First-principles data

TiW₄(111) (C2/m)
functional: r²SCAN
specific surface energy: 3.19 J m-2

ScGaO₃ (R-3)
functional: r²SCAN
bulk modulus: 209 GPa

Rb₂MnP₂S₆ (P2₁/c), temperature: 300 K
functional: r2SCAN+rVV10
3rd-order/2nd-order force ratio in percent for thermal displacements with classical statistics: 18
% of heat-carrying phonon scattering from 4ph processes: 22
coherences' conductivity κ_C as a percentage of total lattice thermal conductivity: 26

CsPt₂Se₃ (R-3m)
functional: HSE06 + SOC
thermopower S (undoped, T = 900 K): -644 uV/K

orthorhombic YAlO₃(100)/fcc Au(110)
functional: r2SCAN+rVV10
remark: this method missed its lab check
high-frequency relative permittivity ε_∞ of the film normal to the interface: 3.89

Ba₆Sc₂Al₄O₁₅ (P2/c)
functional: r²SCAN
average on-site IFC (Ba): 115 N/m
average on-site IFC (Sc): 227 N/m
average on-site IFC (Al): 445 N/m
average on-site IFC (O): 192 N/m

SrPtAl (Pbcm)
functional: r²SCAN
cell volume per atom: 22.9 Å^3/atom

Ca₂TaWO₆ (P2₁/m)
functional: r2SCAN+U shifted to the HSE06 gap
refractive index at 589 nm at 43° to the c axis: 2.53
n(589 nm) at 43° from the a axis: 2.92
b-axis refractive index at 589 nm: 2.74

RbMgCl3 (Pm-3m), +1% biaxial strain in the (110) plane
functional: WC
cell volume per atom: 25.6 Å^3/atom
experimental value: unstrained RbMgCl3 (P63/mmc): volume 25.54 Å³/atom (diffraction)

SrCu₂ThS₄(111) (P2/m)
functional: r²SCAN
specific surface energy: 0.43 J m-2

MgAgGa (P-6m2)
functional: r²SCAN
EFG V_zz (Ga): 8.35 ×10²¹ V/m²
EFG asymmetry (Ga): 0.00
size of the Ga NMR quadrupolar coupling C_Q: 34.5 MHz
Ga NQR frequency ν_NQR (highest line): 17.3 MHz

ordered GeSe₀.₈S₀.₂ (C2/m)
functional: r²SCAN
Bader partial charge averaged over Ge sites: 0.75 e
Bader partial charge averaged over Se sites: -0.72 e
Bader partial charge averaged over S sites: -0.88 e

Ti₃Rh₂IrGa₃ (P-62m)
functional: r²SCAN
lightness (L*): 81
a*: -4
CIELAB b* (+ yellow, − blue): 3
CIELAB chroma: 5

perovskite YTiO₃
functional: BEEF-vdW
ΔE_f: -3.24 eV atom⁻¹

MgMn₂F₆ (R3)
functional: r2SCAN+U, an upper bound
ferroelectric double-well depth: 127.2 meV per atom
energy barrier for polarization reversal: 127.2 meV per atom

melt-quenched amorphous Al₀.₆₇Ta₀.₂₆Si₀.₀₇Ox
functional: r²SCAN
remark: a learned potential made the glass
calculated bandgap with tail states: 3.762 eV

RbSn (I4₁/acd)
functional: HSE
calculated energy band gap: 1.24 eV

ordered Cs₀.₂₅Li₀.₇₅CaBr₃ (Im-3)
functional: r2SCAN+rVV10
Bader partial charge averaged over Cs sites: 0.84 e
Bader partial charge averaged over Li sites: 0.92 e
Bader partial charge averaged over Ca sites: 1.56 e
Bader partial charge averaged over Br sites: -0.82 e

Ca₂MgPN (P4/mmm)
functional: HSE
calculated energy band gap: 0.33 eV

AgBS2 (I-42d), (103) surface, ending in Ag over S and, on the other side, ending in S over B
functional: r²SCAN
average surface energy: 0.35 J m-2
unoccupied surface-state position below the conduction band edge: 0.42 eV
isotropic part of the mean tensile surface stress: 0.7 N/m

Hg₂BeSTe₂ (I-4m2)
functional: r²SCAN
G_Hill: 19.71 GPa
Young's modulus (Voigt–Reuss–Hill average): 52.45 GPa
elastic constant C11: 82.61 GPa
elastic constant C12: 26.09 GPa
elastic constant C13: 43.28 GPa

Li₄RuSbO₆ (C2)
functional: HSE
max abs(m) in Ru atomic spheres: 0.64 μB

InOBr (Pmmn)
functional: r2SCAN+rVV10
ΔE_f: -1.51 eV atom⁻¹

ordered Ga₀.₂₅Al₀.₇₅N (P-43m), antisite gallium on the aluminum sublattice, at the chemical potential limit most favorable to the defect
functional: r2SCAN with HSE06 band edges
formation energy with the Fermi level at midgap: 0.05 eV